ZrF2 (P-1, No. 2); r²SCAN; formation energy -3.26 eV per atom
LaPt3Ga4 (P4/mmm); r²SCAN; formation energy -0.89 eV per atom
ScZrNiRu (Pmmm, No. 47); r²SCAN; formation energy -0.55 eV per atom
NdMn4Si2 (P42/mnm); r²SCAN; formation energy -0.46 eV per atom
Zr2Co (Cmcm, No. 63); r²SCAN; formation energy -0.15 eV per atom; vs expt.: Zr2Co (I4/mcm): formation enthalpy -79.3 kJ/mol (by direct synthesis calorimetry)
AgCoRhF6 (P312, No. 149); r2SCAN+U; formation energy -1.85 eV per atom
ScGaSb2 (P3m1, No. 156); r2SCAN+rVV10; formation energy -0.60 eV per atom
Mg3Si4O10Cl2 (C2/m, No. 12); r2SCAN+U+rVV10; formation energy -2.96 eV per atom